HSE06 run on ordered Na0.75Li0.25ReO4 [P1] finished: computed least direct gap = 6.06 eV, computed band gap with spin-orbit coupling = 6.04 eV, density = 3.99 g/cm³, energy above competing phases = 3 meV/atom
r2SCAN run on MgMn [Pm-3m] finished: largest atomic moment = 4.19 μB, magnetisation = 0.00 T, size of the spin polarisation at Fermi level = 0.0 %, lead of parallel spins over the best other order = -58 meV per magnetic atom
r2SCAN run on TaSF3 [Immm] finished: electronic permittivity = 8.43
r2SCAN run on hexagonal diamond silicon [P63/mmc] finished: density = 2.31 g/cm³, energy above competing phases = 13 meV/atom, cohesive energy = 4.65 eV/atom; vs measured: Si (Fd-3m): cohesive energy 455.6 kJ/mol (heat of sublimation); Si (α): density 2.33 g/cm³ (298 K)
r2SCAN run on TiRh3 [Pm-3m] finished: lowest optical phonon at the zone centre (negative if imaginary) = 169.1 cm⁻¹
HSE06 run on LiCuS [Fddd] finished: computed least direct gap = 2.66 eV, density = 3.35 g/cm³, energy above competing phases = 0 meV/atom
r2SCAN run on Mg2Zr7Pt [P4/mmm] finished: density = 6.55 g/cm³, energy above competing phases = 56 meV/atom, cohesive energy = 5.10 eV/atom, states at Fermi level = 0.69 per eV per atom
r2SCAN run on CsTaO3 [Pm-3m] finished: electronic permittivity = 5.70, lowest optical vibration at Γ = -277 cm⁻¹, highest vibration at Γ, with the longitudinal shift = 613 cm⁻¹
PW91 run on Mo6CoNiB6 [C2/m] (remark: doubtful: it includes the strain energy of another functional's geometry) finished: energy of mixing from Mo3CoB3 and Mo3NiB3 in the Cmcm structure = -2.388 meV/atom
PBEsol run on B1 sodium hydride, at 12 GPa finished: shear modulus (Hill average) = 34.68 GPa, Young's modulus (Hill average) = 88.27 GPa, elastic constant C11 = 133.4 GPa, elastic constant C12 = 30.38 GPa, elastic constant C44 = 26.48 GPa
r2SCAN run on tetragonal perovskite rubidium tantalate [P4mm] finished: formation energy = -2.83 eV per atom
r²SCAN+rVV10 run on Cs3Ti2Cl9 [P63/mmc] finished: volume = 28.6 Å³ per atom; vs measured: volume 29.85 Å³/atom (diffraction)
LDA run on lithium iodide (LiI) [Fm-3m] finished: bulk modulus = 26 GPa; vs measured: bulk modulus 17.27 GPa (rocksalt, 298 K, isothermal, from compiled elastic constants)
r2SCAN run on KTa3S6 [P-62m] finished: least plasma energy over polarisations = 0.20 eV, share of sunlight that a flat surface absorbs = 73 %, plasmonic quality −ε1/ε2 at 633 nm = 0.00, reflectance at 633 nm = 21 %, transmittance of daylight through a film 10 nm thick = 79 %
r2SCAN run on CsP2N3F2 [P31m] finished: density = 3.59 g/cm³, energy above competing phases = -35 meV/atom
MACE-MPA-0 (machine-learned potential) run on Tl2O, sheet, two layers, parallel, Tl over Tl finished: binding energy of the two layers = 0.021 J/m²
r2SCAN run on Li3Hg [I-43m] finished: density = 5.14 g/cm³, energy above competing phases = 43 meV/atom, cohesive energy = 1.54 eV/atom, states at Fermi level = 0.31 per eV per atom
r2SCAN run on Sr2GeP4 [P-4c2] finished: magnetic moment = 0.00 μB per atom
PBE run on K3Tl3Cr2Se6 [P-62m] finished: computed band gap = 1.12 eV
r2SCAN run on Mg2Ti2C [R-3m], no spin finished: density = 3.11 g/cm³, cohesive energy = 4.53 eV/atom, states at Fermi level = 0.40 per eV per atom
HSE06 run on Y3SbTe2Cl2 [Cmmm] finished: computed least direct gap = 1.36 eV
r2SCAN run on half-Heusler TiIrSb [F-43m] finished: computed smallest direct gap = 1.955 eV; vs measured: smallest direct gap 2.4 eV (powder, diffuse reflectance)
r2SCAN run on Fe6PtAl [R-3m] finished: formation energy = -0.21 eV per atom
HSE06 run on Pb2BiVO6 [Cmc21] finished: computed band gap = 3.84 eV